Simulation summary

ZrTi5O8 (Cmmm)
functional: PBEsol+DMFT
γ_el: 13.36 mJ/(mol K²)

CaAg₂ (P6/mmm, #191)
functional: r²SCAN
E above hull: 31 meV per atom
cohesion energy: 2.86 eV/atom
Fermi-level density of states: 0.35 per eV per atom
band value of the electronic specific heat coefficient: 2.46 mJ/(mol K²)
D_calc: 6.07 g/cc

Ti₄O₅ (I4/m, #87), uniaxially strained by +2% along [001]
functional: PBEsol+DMFT
γ_el: 12.915 mJ/(mol K²)

NbGa (Cmcm, #63), -1.5% (010) biaxial strain
functional: PBEsol+DMFT
γ_el: 1.332 mJ/(mol K²)

Sc2PtPdGa4 (Amm2), (010) surface, 6.3 Å film
functional: PBEsol+DMFT
γ_el: 13.760 mJ/(mol K²)

TaMo₂VSi₄ (Pmm2, #25)
functional: PBEsol+DMFT
γ_el: 12.384 mJ/(mol K²)

Pd2Se3 (R-3m), at 3 GPa
functional: PBEsol+DMFT
γ_el: 6.260 mJ/(mol K²)

ordered Mn₃Ge₀.₅Si₀.₅ (Pm3̄, #200)
functional: PBEsol+DMFT
remark: doubtful: the result may owe much to the strain of another method's geometry
γ_el: 56.48 mJ/(mol K²)

antifluorite Rh₂As
functional: PET-OMAD-S (machine-learned potential)
lowest optical phonon frequency at Γ (imaginary shown as negative): 211.4 cm⁻¹
isotropically averaged linear thermal expansion coefficient (TEC) at room temperature: 7.767 ppm/K
Grüneisen constant γ at room temperature: 1.763
heat capacity C_p at room temperature: 70.62 J/(mol K)
entropy at 298.15 K: 92.16 J/(mol K)

melt-quenched amorphous CoB (atomic ratio Co:B = 67:33)
functional: r²SCAN
remark: a learned potential made the glass
vibrational entropy at room temperature: 2.66 k_B per atom
phonon zero-point energy: 57.4 meV per atom

TiVAl (C2/m, #12)
functional: r²SCAN
E above hull: 44 meV per atom
cohesion energy: 4.61 eV/atom
Fermi-level density of states: 0.50 per eV per atom
band value of the electronic specific heat coefficient: 3.51 mJ/(mol K²)
D_calc: 4.44 g/cc

TiCu (P2₁/m, #11), same cell size and shape as TiPt
functional: PBEsol+DMFT
γ_el: 10.376 mJ/(mol K²)
experiment: unstrained Cu0.5Ti0.5 (alloy, amorphous): Sommerfeld coefficient 4.24 mJ/(mol K²) (melt-spun ribbon, pulse calorimetry)

YMnFeGe₂, film with its surfaces parallel to the (100) planes, ≈8 Å thick, Mn → Cu substitution at the outermost Mn sites
functional: PBEsol+DMFT
γ_el: 35.930 mJ/(mol K²)

Sn₄As₃ (R3̄m, #166)
functional: Eliashberg theory (on r2SCAN's linear response, with PBEsol's spin-orbit correction)
Sommerfeld coefficient γ (r2SCAN, SOC-corrected where applicable): 7.43 mJ/(mol K²)
T_c (anisotropic Eliashberg, r2SCAN, any SOC correction included): 1.0 K
electron-phonon mass enhancement parameter λ: 0.51
isotropic Migdal–Eliashberg critical temperature: 0.9 K
r2SCAN London penetration depth λ_L in the clean limit, including any SOC correction: 49 nm
ξ_0 (clean limit, r2SCAN + any SOC correction): 896 nm
experiment: Sommerfeld coefficient 6.657 mJ/(mol K²) (in a structure assigned to a non-centrosymmetric group, from 0.37 to 2 K, by heat capacity, on a single crystal), superconducting temperature 1.2 K (laitakarite type)

half-Heusler VRuSb (F-43m)
functional: r²SCAN
heat capacity C_v at 50 K: 15.6 J/(mol K)
heat capacity C_v at 100 K: 41.4 J/(mol K)
heat capacity C_v at 200 K: 63.3 J/(mol K)
heat capacity C_v at 298 K: 69.3 J/(mol K)
heat capacity C_v at 600 K: 73.5 J/(mol K)
heat capacity C_v at 1000 K: 74.4 J/(mol K)

GeSb2Te4 (R3m)
functional: r2SCAN+rVV10
vib. entropy (50 K): 64.4 J/(mol K)
vib. entropy (100 K): 152.6 J/(mol K)
vib. entropy (200 K): 263.2 J/(mol K)
vib. entropy (298 K): 331.1 J/(mol K)
vib. entropy (600 K): 451.5 J/(mol K)
vib. entropy (1000 K): 540.4 J/(mol K)
experiment: GeSb2Te4 (layered tetradymite-like, R-3m): standard entropy 308.25 J/(mol K) (298 K, silver-saturated, extrapolated from 455-505 K, EMF of galvanic cells)

MgSb₂Te₄ (R3̄m, #166)
functional: r2SCAN+rVV10
heat capacity C_v at 50 K: 93.8 J/(mol K)
heat capacity C_v at 100 K: 143.5 J/(mol K)
heat capacity C_v at 200 K: 165.2 J/(mol K)
heat capacity C_v at 298 K: 170.1 J/(mol K)
heat capacity C_v at 600 K: 173.6 J/(mol K)
heat capacity C_v at 1000 K: 174.3 J/(mol K)

Sr3TiGe2O9 (P-3m1)
functional: r²SCAN
heat capacity C_v at 50 K: 38 J/(mol K)
heat capacity C_v at 100 K: 123 J/(mol K)
heat capacity C_v at 200 K: 238 J/(mol K)
heat capacity C_v at 298 K: 294 J/(mol K)
heat capacity C_v at 600 K: 350 J/(mol K)
heat capacity C_v at 1000 K: 364 J/(mol K)

Ru (R3̄m, #166)
functional: PBEsol+DMFT
γ_el: 2.420 mJ/(mol K²)
experiment: Ru (P63/mmc): Sommerfeld coefficient 3.1 mJ/(mol K²)

HoFe₃BC (P6₃/mmc, #194)
functional: PBEsol+DMFT
γ_el: 29.298 mJ/(mol K²)

Sc₃Cu₈In (P3m1, #156)
functional: r²SCAN
E above hull: 31 meV per atom
cohesion energy: 4.06 eV/atom
Fermi-level density of states: 0.52 per eV per atom
band value of the electronic specific heat coefficient: 14.8 mJ/(mol K²)
D_calc: 7.17 g/cc

Ba₃Zn₂In₃ (C2/m, #12)
functional: r²SCAN
E above hull: 67 meV per atom
cohesion energy: 2.46 eV/atom
Fermi-level density of states: 0.51 per eV per atom
band value of the electronic specific heat coefficient: 9.68 mJ/(mol K²)
D_calc: 5.52 g/cc

YMg₂Ag₂ (I4/mmm, #139)
functional: r²SCAN
E above hull: 58 meV per atom
cohesion energy: 2.85 eV/atom
Fermi-level density of states: 0.56 per eV per atom
band value of the electronic specific heat coefficient: 6.65 mJ/(mol K²)
D_calc: 5.30 g/cc

CoNi₂Pb (P4/mmm, #123)
functional: PBEsol+DMFT
γ_el: 50.48 mJ/(mol K²)

MgHf2Rh3 (P4/mmm)
functional: r²SCAN
E above hull: 25 meV per atom
cohesion energy: 6.02 eV/atom
Fermi-level density of states: 0.47 per eV per atom
band value of the electronic specific heat coefficient: 6.72 mJ/(mol K²)
D_calc: 11.52 g/cc
E_form (SOC): -0.900 eV/atom

LaHICl (P6₃mc, #186)
functional: r2SCAN+rVV10
vib. entropy (50 K): 18.8 J/(mol K)
vib. entropy (100 K): 50.0 J/(mol K)
vib. entropy (200 K): 94.8 J/(mol K)
vib. entropy (298 K): 124.4 J/(mol K)
vib. entropy (600 K): 184.0 J/(mol K)
vib. entropy (1000 K): 232.0 J/(mol K)

FePdPt₂ (R3m, #160)
functional: r²SCAN
E above hull: 70 meV per atom
cohesion energy: 5.22 eV/atom
Fermi-level density of states: 0.78 per eV per atom
band value of the electronic specific heat coefficient: 7.36 mJ/(mol K²)
D_calc: 15.71 g/cc
E_form (SOC): -0.181 eV/atom

Na₃CrNp₃S₈ (R3̄m, #166)
functional: r²SCAN
E above hull: 47 meV per atom
cohesion energy: 4.61 eV/atom
Fermi-level density of states: 0.18 per eV per atom
band value of the electronic specific heat coefficient: 6.3 mJ/(mol K²)
D_calc: 5.05 g/cc
E_form (SOC): -1.694 eV/atom

CaYPd₈B₂ (P6/mmm, #191)
functional: r²SCAN
E above hull: 43 meV per atom
cohesion energy: 4.89 eV/atom
Fermi-level density of states: 0.25 per eV per atom
band value of the electronic specific heat coefficient: 7.1 mJ/(mol K²)
D_calc: 8.73 g/cc

BaW₃O₉ (Pmma, #51)
functional: r2SCAN+U
E above hull: 7 meV per atom
Fermi-level density of states: 0.09 per eV per atom
band value of the electronic specific heat coefficient: 2.9 mJ/(mol K²)
D_calc: 7.56 g/cc
DOS at E_F with SOC: 0.10 per eV per atom

CdPt₃O₆ (Cmmm, #65)
functional: GGA-PBEsol
lowest optical phonon frequency at Γ (imaginary shown as negative): 105.1 cm⁻¹
isotropically averaged linear thermal expansion coefficient (TEC) at room temperature: 5.093 ppm/K
Grüneisen constant γ at room temperature: 1.266
heat capacity C_p at room temperature: 185.4 J/(mol K)
entropy at 298.15 K: 188.0 J/(mol K)

HfVMnC (I4mm, #107), double counting: fixed, bands: pbesol, kelvin: 600
functional: PBEsol+DMFT at 600 K with a fixed double counting
magnetic-ion character at the poorer band edge in DMFT, set to 0 if gapless or if a wide band determines the gap: 0.00 %
electronic heat capacity coefficient by DMFT: 3.2 mJ/(mol K²)